{"formula": "C11H16N2O5S", "sg": "P-1, #2", "xc": "r²SCAN+rVV10", "calculated VBM–CBM gap [eV]": 2.14}
{"formula": "Al7Bi4CrO18", "sg": "P2, #3", "xc": "HSE06 hybrid DFT", "calculated VBM–CBM gap [eV]": 3.62}
{"formula": "AlCoSn", "sg": "Pnma, #62", "xc": "optPBE-vdW", "calculated VBM–CBM gap [eV]": 0.00}
{"formula": "SbTeSe3", "sg": "P21/m", "xc": "HSE06 hybrid DFT", "calculated VBM–CBM gap [eV]": 0.00}
{"formula": "Ba4Hf3O10", "sg": "I4/mmm, #139", "xc": "HSE06 hybrid DFT", "calculated VBM–CBM gap [eV]": 5.15}
{"formula": "Sr2TaO4", "sg": "I4/mmm", "xc": "r2SCAN meta-GGA", "calculated VBM–CBM gap [eV]": 0.00}
{"formula": "Cl2Cu2HgI2", "sg": "P2, #3", "xc": "HSE06 hybrid DFT", "calculated VBM–CBM gap [eV]": 1.50}
{"formula": "C12H24MnN6O8", "sg": "P-1, #2", "xc": "HSE06 hybrid DFT", "calculated VBM–CBM gap [eV]": 3.04}
{"formula": "BNZr3", "sg": "R-3, #148", "xc": "HSE06 hybrid DFT", "calculated VBM–CBM gap [eV]": 0.00}
{"formula": "GaLaO8V2", "sg": "P-3m1, #164", "xc": "HSE06 hybrid DFT", "calculated VBM–CBM gap [eV]": 4.88}
{"formula": "Na2TlAlF6", "sg": "R3", "xc": "r2SCAN meta-GGA", "calculated VBM–CBM gap [eV]": 5.31}
{"formula": "Ca2O4Pd", "sg": "Pbam, #55", "xc": "HSE06 hybrid DFT", "calculated VBM–CBM gap [eV]": 2.44}
{"formula": "W0.143Mo0.857Se2", "sg": "R3m, #160", "case": "configurationally random alloy", "xc": "HSE06 hybrid DFT", "calculated VBM–CBM gap [eV]": 1.42}
{"formula": "BiFO3S", "sg": "P2_1/m, #11", "xc": "HSE06 hybrid DFT", "calculated VBM–CBM gap [eV]": 4.38}
{"formula": "La3Th9Sb13Te3", "sg": "R3", "xc": "HSE06 hybrid DFT", "calculated VBM–CBM gap [eV]": 0.32}
{"formula": "Mn5Ni", "sg": "P-62m, #189", "xc": "HSE06 hybrid DFT", "calculated VBM–CBM gap [eV]": 0.00}
{"formula": "Pt2Ge2TeS", "sg": "P21", "xc": "evGW@r²SCAN", "calculated VBM–CBM gap [eV]": 0.88}
{"formula": "CeTe3Y", "sg": "Cmcm, #63", "xc": "HSE06 hybrid DFT", "calculated VBM–CBM gap [eV]": 0.53}
{"formula": "NbSe4Y", "sg": "I4_1/a, #88", "case": "under 2 GPa", "xc": "r2SCAN meta-GGA", "calculated VBM–CBM gap [eV]": 0.65}
{"formula": "delafossite AgInO2", "sg": "R-3m", "xc": "r²SCAN+D4", "calculated VBM–CBM gap [eV]": 0.75, "observed": "optical gap = 2.1 eV (from a Tauc plot, at an unstated temperature, by diffuse reflectance, on a powder)"}
{"formula": "CaIrO3-type GeMgO3", "case": "-1% (100) biaxial strain", "xc": "HSE06 hybrid DFT", "calculated VBM–CBM gap [eV]": 4.84, "observed": "unstrained GeMgO3 (Pbca): optical gap = 5.68 eV (polycrystal, 295 K, diffuse reflectance)"}
{"formula": "AlGeLiSe4", "sg": "I-4, #82", "xc": "HSEsol", "calculated VBM–CBM gap [eV]": 2.77}
{"formula": "AgCuO4Sc2", "sg": "P-6m2, #187", "xc": "HSE06 hybrid DFT", "calculated VBM–CBM gap [eV]": 3.15}
{"formula": "InNb4O5F", "sg": "P4/mmm", "xc": "HSE06 hybrid DFT", "calculated VBM–CBM gap [eV]": 0.00}